Simulation summary

| Formula | Space group | Case | Method | Mean atomic volume [Å3/atom] | experiment |
|---|---|---|---|---|---|
| Ba2AgSb | Fm-3m | - | r2SCAN | 36.1 | - |
| YSc2As3 | I4/mmm, No. 139 | - | PBEsol | 21.3 | - |
| Cs2AsBr5 | I4mm | - | SCAN+rVV10 | 38.2 | - |
| LaCoZn3 | P21/m, No. 11 | - | r2SCAN | 18.6 | - |
| La2Cu2Sn | P4/mbm, No. 127 | - | r2SCAN | 23.8 | - |
| Li2Ba2PuO6 | R-3m, No. 166 | - | r2SCAN | 14.7 | - |
| AuCd-type NbPt | - | - | PBEsol | 15.9 | - |
| Hf17Ge18 | Cmcm, No. 63 | - | r2SCAN | 18.1 | - |
| SrLiBiTe3 | P21/m, No. 11 | - | HSE06 | 32.9 | - |
| Ga5AlN3As3 | P31m, No. 157 | - | PET-MAD-S 1.6 (machine-learned potential) | 16.5 | - |
| bismuth selenide | R-3c, No. 167 | - | PET-OMat-S+D3(BJ) (machine-learned potential) | 30.8 | Bi2Se3 (R-3m): volume 28.38 Å³/atom (diffraction) |
| Ag3PbF7 | Cm, No. 8 | - | r2SCAN | 14.8 | - |
| PbSi7C8 | F-43m, No. 216 | - | PBEsol | 11.2 | - |
| cobalt pyrovanadate | C2/m, No. 12 | - | r2SCAN+U | 12.0 | Co2V2O7 (P21/c): volume 11.71 Å³/atom (diffraction) |
| CuCd2AlS4 | I-42m | - | HSE06 | 21.9 | - |
| TaMoCoPt | Pmmm, No. 47 | - | PET-OMat-S (machine-learned potential) | 14.8 | - |
| InGa4PAs4 | R3m | - | PET-OMat-S+D3(BJ) (machine-learned potential) | 23.5 | - |
| YPt3Zn2 | P63/mmc, No. 194 | - | r2SCAN | 16.9 | - |
| Mg2ZnSTe2 | Imm2, No. 44 | - | PBEsol+D3(BJ) | 26.8 | - |
| B2 LuPd | - | - | vdW-DF2 | 21.9 | volume 19.91 Å³/atom (diffraction) |
| CuAlSeS | Cc, No. 9 | - | r2SCAN+rVV10 | 19.7 | - |
| Li3RhO4 | Cmmm, No. 65 | ε_biax = +1% in the (010) plane | r2SCAN | 8.9 | - |
| Sr2CaGaN3 | P4/mmm, No. 123 | - | r2SCAN | 18.4 | - |
| CaIr3Ge7 | R-3c, No. 167 | - | r2SCAN | 16.9 | - |